Calculated properties

formula, symmetry, system, method, result, measured
alpha-germanium(II) telluride, R3m, -, PBEsol, elastic tensor component C13 25.93 GPa; elastic tensor component C33 57.17 GPa; elastic tensor component C44 40.80 GPa; Poisson's ratio (Voigt–Reuss–Hill average) 0.200; v_L (polycrystal) 3.728 km/s; v_t (polycrystal) 2.283 km/s, "Poisson's ratio 0.25 (rhombohedral, ceramic, 300 K, derived from ultrasonic sound velocities), longitudinal speed of sound 3.3 km/s (polycrystal, resonant ultrasound spectroscopy), transverse speed of sound 1.8 km/s (polycrystal, resonant ultrasound spectroscopy)"
CHfSiV, P4/mmm, -, PBEsol, elastic tensor component C13 54.34 GPa; elastic tensor component C33 486.4 GPa; elastic tensor component C44 51.37 GPa; Poisson's ratio (Voigt–Reuss–Hill average) 0.278; v_L (polycrystal) 5.836 km/s; v_t (polycrystal) 3.236 km/s, -
Au₂Sc, I4/mmm, -, PBEsol, elastic tensor component C13 101.9 GPa; elastic tensor component C33 257.2 GPa; elastic tensor component C44 64.09 GPa; Drude plasma energy ħω_p averaged over directions 4.540 eV; unscreened plasma energy in the basal plane 4.747 eV; Drude plasma frequency for light polarized along c 4.094 eV, -
MoN₂Ti, P6̄m2, -, PBEsol, elastic tensor component C13 193.7 GPa; elastic tensor component C33 593.6 GPa; elastic tensor component C44 151.7 GPa; Drude plasma energy ħω_p averaged over directions 3.855 eV; unscreened plasma energy in the basal plane 4.144 eV; Drude plasma frequency for light polarized along c 3.201 eV, -
C11b HfPd₂, -, -, PBEsol, elastic tensor component C13 135.8 GPa; elastic tensor component C33 281.7 GPa; elastic tensor component C44 69.63 GPa; Poisson's ratio (Voigt–Reuss–Hill average) 0.391, -
CNNbTi, P4/mmm, -, r2SCAN, elastic tensor component C13 131.6 GPa; elastic tensor component C33 656.5 GPa; elastic tensor component C44 177.3 GPa; Drude plasma energy ħω_p averaged over directions 7.474 eV; unscreened plasma energy in the basal plane 7.423 eV; Drude plasma frequency for light polarized along c 7.574 eV, -
tetragonal germanium(IV) oxide, -, under 3 GPa pressure, PBEsol, elastic tensor component C13 178.2 GPa; elastic tensor component C33 551.4 GPa; elastic tensor component C44 145.9 GPa; Poisson's ratio (Voigt–Reuss–Hill average) 0.270; v_L (polycrystal) 8.249 km/s; v_t (polycrystal) 4.628 km/s, "GeO2 (P42/mnm) at ambient pressure: C33 599.4 GPa (single crystal, ultrasonics), C44 161.5 GPa (single crystal, ultrasonics); GeO2 (rutile structure, P42/mnm) at ambient pressure: C13 187.4 GPa (298 K); GeO2 (rutile, P42/mnm) at ambient pressure: longitudinal speed of sound 8.56 km/s (293 K, Hill average of single-crystal elastic constants, ultrasonic pulse), transverse speed of sound 4.9 km/s (298 K); GeO2 (tetragonal, P42/mnm) at ambient pressure: Poisson's ratio 0.26 (isotropic average)"
hexagonal close-packed lutecium, -, -, PBEsol, elastic tensor component C13 23.95 GPa; elastic tensor component C33 103.8 GPa; elastic tensor component C44 34.06 GPa; Poisson's ratio (Voigt–Reuss–Hill average) 0.218; v_L (polycrystal) 3.050 km/s; v_t (polycrystal) 1.833 km/s, "C13 28 GPa (single crystal), C33 80.86 GPa (hcp, single crystal, 300 K), C44 26.8 GPa (single crystal), Poisson's ratio 0.261 (polycrystal, 295 K), longitudinal speed of sound 2.765 km/s (293 K), transverse speed of sound 1.574 km/s (293 K)"
epsilon-ZrH2, I4/mmm, -, PBEsol, elastic tensor component C13 113.8 GPa; elastic tensor component C33 158.9 GPa; elastic tensor component C44 36.34 GPa; Poisson's ratio (Voigt–Reuss–Hill average) 0.386; v_L (polycrystal) 5.704 km/s; v_t (polycrystal) 2.459 km/s, -
WZ aluminium arsenide, -, -, PBEsol, elastic tensor component C13 36.43 GPa; elastic tensor component C33 146.8 GPa; elastic tensor component C44 30.99 GPa; Poisson's ratio (Voigt–Reuss–Hill average) 0.276; empirically predicted hardness H_V 5.736 GPa; v_L (polycrystal) 5.770 km/s, "AlAs (F-43m): Poisson's ratio 0.27, longitudinal speed of sound 5.7 km/s (approximate, derived from GaAs/AlAs superlattice line frequencies with elastic model, along growth axis, Raman folded acoustic phonons); AlAs (sphalerite, F-43m): microindentation hardness 5 GPa (50 g load)"
wurtzite zinc monoselenide, P6₃mc, -, PBEsol, elastic tensor component C13 38.32 GPa; elastic tensor component C33 124.5 GPa; elastic tensor component C44 23.28 GPa; Poisson's ratio (Voigt–Reuss–Hill average) 0.313; v_L (polycrystal) 4.372 km/s; v_t (polycrystal) 2.282 km/s, "ZnSe (F-43m): longitudinal speed of sound 4.58 km/s, transverse speed of sound 2.46 km/s; ZnSe (sphalerite, F-43m): Poisson's ratio 0.28 (CVD material)"
tetragonal hafnium(II) hydride, -, -, LDA, elastic tensor component C13 132.8 GPa; elastic tensor component C33 187.6 GPa; elastic tensor component C44 44.53 GPa; Poisson's ratio (Voigt–Reuss–Hill average) 0.393; v_L (polycrystal) 4.217 km/s; v_t (polycrystal) 1.768 km/s, -
AlN₂Y, P3m1, -, PBEsol, elastic tensor component C13 113.9 GPa; elastic tensor component C33 206.1 GPa; elastic tensor component C44 34.99 GPa; Poisson's ratio (Voigt–Reuss–Hill average) 0.360; v_L (polycrystal) 6.779 km/s; v_t (polycrystal) 3.166 km/s, -
ScInN2, R-3m, -, PBEsol, elastic tensor component C13 100.7 GPa; elastic tensor component C33 374.2 GPa; elastic tensor component C44 103.9 GPa; Poisson's ratio (Voigt–Reuss–Hill average) 0.244; v_L (polycrystal) 7.381 km/s; v_t (polycrystal) 4.295 km/s, -
HfNW, P3m1, -, PBEsol, elastic tensor component C13 185.6 GPa; elastic tensor component C33 470.6 GPa; elastic tensor component C44 129.4 GPa; Drude plasma energy ħω_p averaged over directions 5.090 eV; unscreened plasma energy in the basal plane 4.894 eV; Drude plasma frequency for light polarized along c 5.461 eV, -
bct elemental tin, I4/mmm, -, r2SCAN, elastic tensor component C13 50.05 GPa; elastic tensor component C33 46.68 GPa; elastic tensor component C44 19.77 GPa; Drude plasma energy ħω_p averaged over directions 11.40 eV; unscreened plasma energy in the basal plane 11.54 eV; Drude plasma frequency for light polarized along c 11.12 eV, -